Calculated properties

Calculations on PdTe2O5 [C2/c] with r²SCAN+rVV10 (remark: without LO-TO splitting) yield a highest optical phonon frequency at Γ of 785 cm⁻¹. With GGA-PBEsol, we obtain for Ti3As4 [I-43d] (remark: without LO-TO splitting) a highest optical phonon frequency at Γ of 255 cm⁻¹. With GGA-PBEsol, we obtain for Na2MgSnCl6 [R3] (remark: without LO-TO splitting) a highest optical phonon frequency at Γ of 249 cm⁻¹. Calculations on AgZrF5 [Immm] with r²SCAN (remark: has imaginary modes; without LO-TO splitting) yield a highest optical phonon frequency at Γ of 601 cm⁻¹. With PBEsol+U, we obtain for Cu3N [Pm-3m] (+1.5% biaxial strain in the (001) plane) (remark: without LO-TO splitting) a highest optical phonon frequency at Γ of 706 cm⁻¹. Experimentally, Cu3N (cubic anti-ReO3, Pm-3m) has a highest zone-centre phonon of 629.1 cm⁻¹ (film, FTIR reflectivity and transmissivity). With r²SCAN, we obtain for Y2AgAuO4 [P-6m2] (remark: without LO-TO splitting) a highest optical phonon frequency at Γ of 668 cm⁻¹. With r²SCAN+rVV10, we obtain for Cu2GaAlTe4 [I-4] (remark: without LO-TO splitting) a highest optical phonon frequency at Γ of 308 cm⁻¹. Calculations on Co4PtNi [Pmm2] with EAM (force field) (remark: without LO-TO splitting) yield a highest optical phonon frequency at Γ of 301 cm⁻¹. Calculations on hexagonal lanthanum(III) oxide [P-3m1] (uniaxially strained by -2% along [11-20]) with GGA-PBEsol (remark: without LO-TO splitting) yield a highest optical phonon frequency at Γ of 441 cm⁻¹. When unstrained La2O3 (P-3m1) is measured, the highest zone-centre phonon is 408 cm⁻¹ (single crystal, Raman spectroscopy). Calculations on ScZrRh2 [P4/mmm] with GGA-PBEsol (remark: without LO-TO splitting) yield a highest optical phonon frequency at Γ of 272 cm⁻¹. Calculations on CuMnF6 [R-3] with r²SCAN+U (remark: without LO-TO splitting) yield a highest optical phonon frequency at Γ of 584 cm⁻¹. With HSE, we obtain for TaZrC [P3m1] (in the unit cell of HfZrC) (remark: without LO-TO splitting) a highest optical phonon frequency at Γ of 561 cm⁻¹.